DFT results

We ran MACE-MPA-0+D3(BJ) (machine-learned potential) on C12H12S4 [P2_1/c] (under 3 GPa) (remark: without LO-TO splitting) and found that its highest-frequency Γ mode without LO–TO splitting is 3027 cm⁻¹.

When BaCdSe2O6 [R-3] is calculated with r2SCAN meta-GGA (remark: without LO-TO splitting), the highest-frequency Γ mode without LO–TO splitting is 797 cm⁻¹.

When CdNi4Ga3 [R-3m] is calculated with MACE-MPA-0 (machine-learned potential) (remark: without LO-TO splitting), the highest-frequency Γ mode without LO–TO splitting is 231 cm⁻¹.

We ran HSE06 hybrid DFT on Cs4SiGeS6 [Cm] (remark: without LO-TO splitting) and found that its highest-frequency Γ mode without LO–TO splitting is 584 cm⁻¹.

When keithconnite (Pd20Te7) is calculated with r2SCAN meta-GGA (remark: without LO-TO splitting), the highest-frequency Γ mode without LO–TO splitting is 184 cm⁻¹.

We ran PET-MAD-S 1.6+D3(BJ) (machine-learned potential) on Te [P4_1] (remark: without LO-TO splitting) and found that its highest-frequency Γ mode without LO–TO splitting is 174 cm⁻¹. In experiments on Te (crystalline tellurium (helical chains), P3121), the highest zone-centre phonon is 144 cm⁻¹ (Raman spectroscopy).

When Fr2KBiH2F4 [I4/mmm] is calculated with DFT (PBEsol) (remark: without LO-TO splitting), the highest-frequency Γ mode without LO–TO splitting is 1231 cm⁻¹.

When K3ReClF6 [P4/mbm] is calculated with r2SCAN meta-GGA (remark: has imaginary modes; without LO-TO splitting), the highest-frequency Γ mode without LO–TO splitting is 609 cm⁻¹.

When SrNi2Ga5 [Immm] is calculated with DFT (PBEsol) (remark: without LO-TO splitting), the highest-frequency Γ mode without LO–TO splitting is 318 cm⁻¹.

When Al3Ga2PAs4 [Imm2] is calculated with HSE06 hybrid DFT (remark: without LO-TO splitting), the highest-frequency Γ mode without LO–TO splitting is 429 cm⁻¹.

We ran r2SCAN meta-GGA on BaPdZn2 [R-3m] (remark: without LO-TO splitting) and found that its highest-frequency Γ mode without LO–TO splitting is 178 cm⁻¹.

When MoNi4 [I4/m] (+3% biaxial strain in (001), no Poisson relaxation) is calculated with SevenNet-0 (machine-learned potential) (remark: without LO-TO splitting), the highest-frequency Γ mode without LO–TO splitting is 215 cm⁻¹.